Task: estimate the DFT (PBEsol) result for PdAgSn2 [No. 164].
Answer: Debye temperature from elastic wave velocities 198.4 K

When CdTe (F-43m) is measured, the Debye temperature is 160 K (calorimetric, limit T to 0 K).
Q: What does PET-OMAD-S (machine-learned potential) give for hexagonal CdTe?
A: The Debye temperature from elastic wave velocities is 154.4 K.

Q: What does DFT (PBEsol) give for ZrNbCN [No. 156]?
A: The Debye temperature from elastic wave velocities is 674.4 K.

In the lab, SiO2 (P3121) shows a Debye temperature of 567 K (from elastic constants, from Voigt-Reuss-Hill speeds of measured elastic constants).
Q: What does DFT (PBEsol) give for β-cristobalite SiO2 [No. 122]?
A: The Debye temperature from elastic wave velocities is 470.3 K.

Q: What does DFT (PBE) give for Na4HI3 [No. 221]?
A: The Debye temperature from elastic wave velocities is 176.5 K.

Measurements on AlN (P63mc) find a Debye temperature of 962 K (wurtzite, for T < 300 K).
Q: What does DFT (PBEsol) give for wurtzite AlN?
A: The Debye temperature from elastic wave velocities is 915.8 K.

Q: What does r2SCAN meta-GGA give for TiWMoNi [No. 216]?
A: The Debye temperature from elastic wave velocities is 368.4 K.

Q: What does r2SCAN meta-GGA give for LaI [P63/mmc]?
A: The Debye temperature from elastic wave velocities is 223.4 K.

Measurements on TiAl3 (I4/mmm) find a Debye temperature of 681 K (single crystal, 295 K, from elastic constants, ultrasonic velocities).
Task: estimate the DFT (PBEsol) result for D022 TiAl3.
Answer: Debye temperature from elastic wave velocities 679.8 K

Task: estimate the DFT (PBEsol) result for InI [No. 63].
Answer: Debye temperature from elastic wave velocities 141.9 K

Task: estimate the DFT (PBEsol) result for YGa2 [No. 191].
Answer: Debye temperature from elastic wave velocities 370.8 K

Task: estimate the DFT (PBEsol) result for Cu3AgO2 [No. 166].
Answer: Debye temperature from elastic wave velocities 179.4 K